Calculated properties

HSE gives RaBi2O6 (space group P-31m) a calculated least direct gap of 2.69 eV, a calculated band gap with spin-orbit coupling of 2.61 eV and a calculated least direct gap with spin-orbit coupling of 2.61 eV.
r2SCAN+U predicts that NaNi(SO4)2 (space group P-3) has a calculated least direct gap of 0.30 eV.
HSE predicts that tetragonal In2 Te4 Zn1 (space group I-4) (geometry: r2SCAN-rVV10) has a calculated least direct gap of 1.73 eV. Experiment gives it a smallest direct gap of 1.87 eV (reflectivity).
CAM-B3LYP predicts that antifluorite K2Se (space group Fm-3m) (geometry: r2SCAN-rVV10) has a calculated least direct gap of 5.76 eV.
HSE predicts that spinel ZnSc2S4 has a calculated least direct gap of 1.54 eV. In the lab, it shows a band gap of 2.07 eV (powder, diffuse reflectance).
HSE predicts that orthorhombic Br6 Nd1 U1 (space group Amm2) (remark: 4f levels left out) has a calculated least direct gap of 1.76 eV.
HSE gives TlBaPaS4 (space group I4mm) a calculated least direct gap of 2.56 eV, a calculated band gap with spin-orbit coupling of 2.08 eV and a calculated least direct gap with spin-orbit coupling of 2.35 eV.
HSE predicts that tetragonal F3 K3 O4 Tc2 (space group I4/mmm) has a calculated least direct gap of 2.14 eV.
HSE predicts that Li4Mg3HgHf2O10 (space group C2) has a calculated least direct gap of 4.20 eV and a calculated band gap with spin-orbit coupling of 4.05 eV.
HSE predicts that Cs2NaSmF6 (space group Fm-3m) (remark: 4f levels left out) has a calculated least direct gap of 9.11 eV.
HSE gives Ti2GeO6 (space group Pbcn) a calculated least direct gap of 4.21 eV.
HSE predicts that orthorhombic Cd1 Mg2 Se2 Te1 (space group Cmc21) has a calculated least direct gap of 2.82 eV.
r²SCAN gives tetragonal P4 Pd1 Si3 (space group I-42m) a calculated least direct gap of 0.82 eV.
HSE gives 9R-CsNiF3 a calculated least direct gap of 6.11 eV.
r²SCAN gives LiTi2N3 (space group Immm) a calculated least direct gap of 1.13 eV.
HSE gives monoclinic Mg2 Mn1 S8 Sc3 (space group C2/m) a calculated least direct gap of 1.05 eV.
HSE gives orthorhombic C5H8Cu2N4 (space group Pna21) a calculated least direct gap of 3.89 eV and a calculated band gap with spin-orbit coupling of 3.71 eV.
HSE06+D3 predicts that monoclinic Ba1 Ga4 Se7 (space group Pc) has a calculated least direct gap of 2.67 eV. In the lab, Ba1 Ga4 Se7 (Pc) shows a band gap of 2.64 eV.
r2SCAN+rVV10 predicts that triclinic Ba11 S26 Ta6 (space group P1) has a calculated least direct gap of 0.92 eV and a calculated band gap with spin-orbit coupling of 0.91 eV.
HSE predicts that tetragonal Cd1 F6 Mn1 Sr1 (space group P42nm) has a calculated least direct gap of 4.06 eV.
HSE predicts that orthorhombic Al2 Ge1 N4 Zn1 (space group Pmn21) has a calculated least direct gap of 4.42 eV.
HSE predicts that LiInTeS (space group I212121) has a calculated least direct gap of 2.48 eV.
HSE predicts that orthorhombic Ba1 Nb2 O4 (space group Pbcm) has a calculated least direct gap of 1.52 eV and a calculated band gap with spin-orbit coupling of 1.46 eV.
HSE gives pyrochlore Lu2V2O7 a calculated least direct gap of 2.41 eV, a density of 7.74 g/cm³ and an energy above competing phases of 41 meV/atom.